## K3LaO3 in Imma, No. 74
r2SCAN results
electron effective mass me* along the c direction: 0.53 m₀
electron effective mass along the a axis: 0.69 m₀
me* along b: 0.69 m₀

## Na2LiUO4 in I4/mmm, No. 139
r2SCAN+U results
in-plane (ab) electron effective mass: 1.9 m₀

## BaSnO3 in Pnma
r2SCAN results
me* along b: 0.43 m₀
electron effective mass along the a axis: 0.43 m₀
electron effective mass me* along the c direction: 0.48 m₀
experiment: BaSnO3 (Pm-3m): electron mass 0.4 m_e (film, 298 K, from thermopower versus carrier density, La-doped, thermopower modulation)

## Tl2VBr5 in Cmcm, No. 63
r2SCAN+U+rVV10 results
electron effective mass along the a axis: 20 m₀
me* along b: 21 m₀
electron effective mass me* along the c direction: 25 m₀

## SrYAuTeSe2 in Cmcm
r2SCAN+rVV10 results
electron effective mass along the a axis: 0.40 m₀
electron effective mass me* along the c direction: 1.5 m₀
me* along b: 1.9 m₀

## LuNpO4 in R-3m, No. 166
r2SCAN results
in-plane (ab) electron effective mass: 12 m₀
electron effective mass me* along the c direction: 5.5 m₀

## LiAl(SeO4)2 in C2/m, No. 12
r2SCAN results
me* along b: 0.42 m₀
effective mass mn* for electrons 19° away from the a axis: 0.74 m₀
me* (19° from c*): 0.85 m₀

## K4Na2Pd(HIO6)2·8H2O in P-1, No. 2
r2SCAN results
effective mass mn* for electrons 15° away from the a axis: 0.89 m₀
effective electron mass along a direction 11° from [010]: 0.94 m₀
me* (12° from c*): 1.2 m₀

## RbLuPo2 in R-3m
r2SCAN+rVV10 results
in-plane (ab) electron effective mass: 0.38 m₀
electron effective mass me* along the c direction: 0.78 m₀

## SrSmInBr6 in P-31c
r2SCAN+rVV10 results
in-plane (ab) electron effective mass: 1.6 m₀
electron effective mass me* along the c direction: 1.1 m₀

## C22H30N4O12Zn3 in P-1, No. 2
r2SCAN+rVV10 results
effective mass mn* for electrons 3° away from the a axis: 17 m₀

## Rb2PbPuSe4 in P2/m, No. 10
r2SCAN+rVV10 results
me* along b: 3.2 m₀
electron effective mass me* along the c direction: 22 m₀

## RbScAs2O7 in P21/c
r2SCAN results
electron effective mass me* along the c direction: 0.56 m₀
electron effective mass m* parallel to the reciprocal axis a*: 0.63 m₀
me* along b: 0.66 m₀

## FrLiI2 in P4/nmm, No. 129
r2SCAN+rVV10 results
in-plane (ab) electron effective mass: 0.30 m₀
electron effective mass me* along the c direction: 0.37 m₀

## K3Mn2Br2Cl5 in I4/mmm, No. 139
r2SCAN+U+rVV10 results
in-plane (ab) electron effective mass: 1.7 m₀

## SrAgP3O9 in P-1, No. 2
r2SCAN results
me* (2° from c*): 0.58 m₀
effective electron mass along a direction 6° from [010]: 0.64 m₀
electron effective mass m* along a direction tilted 11° from the reciprocal axis a*: 0.67 m₀

## Sr3CuIrO6 in C2/c, No. 15
r2SCAN results
me* (43° from c*): 12 m₀
me* along b: 15 m₀
effective mass mn* for electrons 43° away from the a axis: 20 m₀

## GaNpCl4 in R-3m
r2SCAN+rVV10 results
in-plane (ab) electron effective mass: 12 m₀

## NaPdF4 in P21/c, No. 14
r2SCAN results
effective mass of electrons at an angle of 2° to the crystallographic c axis: 1.3 m₀
me* along b: 2.0 m₀
electron effective mass m* along a direction tilted 2° from the reciprocal axis a*: 11 m₀

## ordered W0.5Mo0.5Se2 in P-6m2, No. 187
r2SCAN+rVV10 results
in-plane (ab) electron effective mass: 0.61 m₀
electron effective mass me* along the c direction: 0.58 m₀

## ordered Rb0.8K0.2H in Immm, No. 71
r2SCAN+rVV10 results
electron effective mass along the a axis: 0.46 m₀
me* along b: 0.51 m₀
electron effective mass me* along the c direction: 0.65 m₀

## K3TbBi2Te6 in C2/m
r2SCAN+rVV10 results
me* along b: 0.31 m₀
electron effective mass along the a axis: 0.32 m₀
effective mass of electrons along the ab-plane normal: 8.2 m₀

## Mg2FeNbO6 in R3
r2SCAN+U results
in-plane (ab) electron effective mass: 15 m₀

## RbAcTa2O7 in P4/mmm
r2SCAN results
in-plane (ab) electron effective mass: 0.38 m₀

## Tl3Ce3HfS8 in R-3m, No. 166
r2SCAN+rVV10 results
in-plane (ab) electron effective mass: 0.58 m₀
electron effective mass me* along the c direction: 3.5 m₀

## La2AgScSe5 in Cmc21, No. 36
r2SCAN+rVV10 results
electron effective mass along the a axis: 0.58 m₀
electron effective mass me* along the c direction: 0.79 m₀
me* along b: 2.8 m₀

## MgCo4O8 in C2/m, No. 12
r2SCAN+U results
me* along b: 5.2 m₀
effective mass mn* for electrons 7° away from the a axis: 9.9 m₀
me* (7° from c*): 23 m₀

## NaMgCrF6 in P-31c, No. 163
r2SCAN+U results
in-plane (ab) electron effective mass: 29 m₀

## C7H5N3S2 in P21/c, No. 14
r2SCAN+rVV10 results
effective mass mn* for electrons 5° away from [10−1]: 1.6 m₀
me* along b: 4.3 m₀
effective mass mn* for electrons 4° away from [101]: 4.7 m₀

## KCdVCl6 in Cc, No. 9
r2SCAN+U+rVV10 results
me* along b: 14 m₀
electron effective mass along the a axis: 38 m₀

## SrTiO3 in R-3, No. 148
r2SCAN results
in-plane (ab) electron effective mass: 4.6 m₀
electron effective mass me* along the c direction: 18 m₀
experiment: SrTiO3 (Pm-3m): electron mass 1.5 mₑ (a cyclotron mass, at a low temperature, by quantum oscillations, on electron-doped single crystals); SrTiO3 (phase not stated): electron mass 4.9 m_e (5.3e+20 carriers per cm³, 4.2 K, density-of-states, all ellipsoids, n-type hydrogen-reduced, magnetic susceptibility)

## La2AgAlS5 in Cmc21, No. 36
r2SCAN results
electron effective mass along the a axis: 0.54 m₀
electron effective mass me* along the c direction: 1.1 m₀
me* along b: 11 m₀